DFT results

PBEsol predicts that MnCuFeGe3 (space group Imma) has a mean atomic volume of 14.1 Å³ per atom.

GFN1-xTB (tight binding) predicts that GaAl2BP4 (space group Pmm2) (at 4.5 GPa) has a mean atomic volume of 18.2 Å³ per atom.

WC predicts that HfRu3C (space group Pm-3m) (+1.6% biaxial strain in the (110) plane) has a mean atomic volume of 13.5 Å³ per atom.

SevenNet-l3i5 (machine-learned potential) gives SrNi2P2 (space group I4/mmm) (-1.2% biaxial strain in the (110) plane) a mean atomic volume of 16.7 Å³ per atom.

PET-OMAD-S (machine-learned potential) gives YBi3Mo4N12 (space group C2) a mean atomic volume of 15.3 Å³ per atom.

r²SCAN gives rock salt MgTe a mean atomic volume of 26.3 Å³ per atom. In the lab, MgTe (P63mc) shows a volume of 32.42 Å³/atom (diffraction).

r²SCAN predicts that AuSbO4 (space group C2/c) has a mean atomic volume of 16.6 Å³ per atom.

PET-OMat-S (machine-learned potential) gives ordered In0.5Ga0.5As0.25Sb0.5P0.25 (space group Pm) a mean atomic volume of 29.0 Å³ per atom.